Calculated properties

Q: What does r2SCAN+rVV10 give for Gd2GeI2 [P-3m1, trigonal]?
A: The net magnetic moment μ is 0.00 μB/atom.

Q: What does DFT-r2SCAN give for SrZr(BO3)2 [R-3, rhombohedral]?
A: The net magnetic moment μ is 0.00 μB/atom.

Task: estimate the DFT (LDA) result for FeMoB2 [Amm2, orthorhombic].
Answer: net magnetic moment μ 0.40 μB/atom

Q: What does MS0 give for BaRhBiO6 [P-31c, trigonal]?
A: The net magnetic moment μ is 0.22 μB/atom.

Q: What does r2SCAN+U give for CoPO4 [C2221, orthorhombic]?
A: The net magnetic moment μ is 0.00 μB/atom.

Task: estimate the DFT-r2SCAN result for Mn4RhSiB2 [I4/mcm].
Answer: net magnetic moment μ 0.00 μB/atom

Task: estimate the r2SCAN+rVV10 result for Tl2PuTe2O8 [P-1].
Answer: net magnetic moment μ 0.00 μB/atom

Q: What does DFT-r2SCAN give for NiAlS2 [I212121, orthorhombic]?
A: The net magnetic moment μ is 0.25 μB/atom.

Task: estimate the DFT-r2SCAN result for CaRuO4 [Pbcn].
Answer: net magnetic moment μ 0.00 μB/atom

Q: What does r2SCAN+U give for RbCeHg2I8 [P-1, triclinic]?
A: The net magnetic moment μ is 0.08 μB/atom.

Experiment gives NiTiO3 (R-3) a saturation moment per atom of 0.446 μB (in a saturating field, 1.5 K, pulsed-field magnetisation).
Task: estimate the r2SCAN+U result for NiTiO3 [R3c, rhombohedral].
Answer: net magnetic moment μ 0.00 μB/atom

Q: What does DFT-r2SCAN give for Cu2SnSb2 [P63/mmc, hexagonal]?
A: The net magnetic moment μ is 0.00 μB/atom.

Q: What does DFT-HSE06 give for K2VCl3F [Immm, orthorhombic] (↑↓↑↓ spin stacking of (001) planes)?
A: The net magnetic moment μ is 0.00 μB/atom.

Task: estimate the r2SCAN+rVV10 result for CsRbOs2O8 [C2/m].
Answer: net magnetic moment μ 0.17 μB/atom

Task: estimate the DFT-r2SCAN result for Sc4Ga3 [R-3].
Answer: net magnetic moment μ 0.00 μB/atom

Q: What does DFT-HSE06 give for Mg3SiO [P4/mbm, tetragonal]?
A: The net magnetic moment μ is 0.00 μB/atom.

Q: What does DFT-r2SCAN give for Mn23C6 [Fm-3m, cubic]?
A: The net magnetic moment μ is 0.29 μB/atom.

Task: estimate the DFT-r2SCAN result for Zr2InC [R-3m, rhombohedral].
Answer: net magnetic moment μ 0.00 μB/atom

Q: What does r2SCAN+rVV10 give for ZnGaGeAs3 [Cm, monoclinic]?
A: The net magnetic moment μ is 0.00 μB/atom.

Task: estimate the DFT-r2SCAN result for SrTa2H7 [I41md, tetragonal].
Answer: net magnetic moment μ 0.00 μB/atom

Task: estimate the r2SCAN+U result for CuMn3O4 [C2/m, monoclinic].
Answer: net magnetic moment μ 0.00 μB/atom

Task: estimate the DFT-r2SCAN result for Al2Ti5N3 [R-3m, rhombohedral].
Answer: net magnetic moment μ 0.00 μB/atom

Task: estimate the DFT-r2SCAN result for Cu3InTe2I2 [P-4m2, tetragonal].
Answer: net magnetic moment μ 0.00 μB/atom

Task: estimate the DFT-r2SCAN result for V3Fe2Ga2 [R-3m, rhombohedral].
Answer: net magnetic moment μ 0.00 μB/atom